First-principles data

r2SCAN meta-GGA predicts that LaAg2Si2 (P4/nmm) has a ρλ product along the least favorable axis of 28.4 ×10⁻¹⁶ Ω m².
DFT (PBEsol) predicts that D019 WCo₃ ((0001)-plane biaxial strain: -2%) (remark: without LO-TO splitting) has a highest optical phonon frequency at Γ of 335 cm⁻¹.
r2SCAN meta-GGA gives Ca₂SnPtO₆ (#12) a hole effective mass (harmonic mean over directions) of 2.919 m₀, a G_VRH of 78.72 GPa, a Hill Young's modulus E_H of 202.6 GPa, a maximum zone-centre phonon frequency ω_max of the modelled cell of 699.5 cm⁻¹, a ΔE_mix vs. Cmcm CaPtO₃ and Cmcm CaSnO₃ of 10.44 meV atom⁻¹ and a Poisson's ratio from the Hill-averaged bulk and shear moduli of 0.287.
r2SCAN meta-GGA gives Mg₂ZnS₃ (#36) a net magnetic moment μ of 0.00 μB/atom.
When BaCu2SnSe4 (Ama2) is measured, the band gap is 1.72 eV (orthorhombic) and the band gap is 1.72 eV (powder). HSE06 hybrid DFT gives CBTSe (#40) a computed smallest direct band-gap energy E_g,dir of 1.57 eV, a computed E_gap with SO coupling of 1.50 eV and a computed direct band gap with SOC of 1.50 eV.
DFT (PBEsol) gives Cd substituting for Al in In3GaAl2N6 (C2) (1 in 8) a substitution energy E_sub of 5.22 eV.
r2SCAN meta-GGA gives Au₈InSb₂ (#2) an average QTAIM atomic volume of Au of 20.8 Å3, an average QTAIM atomic volume of In of 21.0 Å3 and an average QTAIM atomic volume of Sb of 21.4 Å3.
r2SCAN meta-GGA gives Y₄GaAl₁₂ (#229) an electron occupation of the 4d subshell per yttrium atom of 2.4, a barycentre of the filled part of the Y 4d band referenced to the Fermi energy of -2.42 eV, an electron occupation of the 4s subshell per gallium atom of 1.0, a barycentre of the filled part of the Ga 4s band referenced to the Fermi energy of -7.24 eV, an electron occupation of the 4p subshell per gallium atom of 2.3 and a barycentre of the filled part of the Ga 4p band referenced to the Fermi energy of -3.78 eV.
r2SCAN meta-GGA predicts that Ca₃Zn₇Ga₄ (#12) has an elastic constant C44 of 51.4 GPa, an elastic constant C55 of 32.7 GPa, an elastic constant C66 of 45.7 GPa, an elastic constant C15 of 1.7 GPa, an elastic constant C25 of -11.5 GPa and an elastic constant C35 of 10.9 GPa.
HSE06 hybrid DFT gives N_Se in SrAl₂Se₄ (#66) (8l Wyckoff site, x = 0.24, y = 0.92, z = 0) (remark: further charges may be stable) a (+/−) level relative to the valence band maximum of 0.82 eV and a (+/−) level's depth below the conduction band minimum of 3.28 eV.
HSE06 hybrid DFT predicts that the CuScOSe (101) surface (#129) (Se-terminated, with CuO beneath, from the bulk band edges) has a surface electron affinity χ of 3.73 eV.
r²SCAN with HSE06 band edges gives Li on Mg's site in La2MgNiO6 (R-3) (in the growth that favours it most) a defect formation energy at the valence band maximum (q = +1) of 1.11 eV, a defect formation energy at the valence band maximum (q = 0) of 1.45 eV and a defect formation energy at the valence band maximum (q = -1) of 1.81 eV.
HSE03 predicts that Cs₂AgGeBr₅Cl (#107) has a computed electronic band gap of 0.00 eV.
r2SCAN meta-GGA predicts that BeGaAlTe4 (I-4) has a formation energy from the elements of -0.48 eV per atom.
HSE06+SOC gives holes in 1:2 ordered perovskite barium magnesium niobate a maximum PF/τ at 300 K of 35 ×10¹⁰ W/(m K² s), a maximum PF/τ at 600 K of 56 ×10¹⁰ W/(m K² s) and a maximum PF/τ at 900 K of 64 ×10¹⁰ W/(m K² s).
HSE06+SOC gives electrons in ScPSe4 (P-1) a maximum PF/τ at 300 K of 7.1 ×10¹⁰ W/(m K² s), a maximum PF/τ at 600 K of 15 ×10¹⁰ W/(m K² s) and a maximum PF/τ at 900 K of 21 ×10¹⁰ W/(m K² s).